Calculated properties

CoPt3 (Pmmn, #59) by EAM (force field) => volume 14 Å³/atom [lab value: CoPt3 (Pm-3m): volume = 14.06 Å³/atom (diffraction)]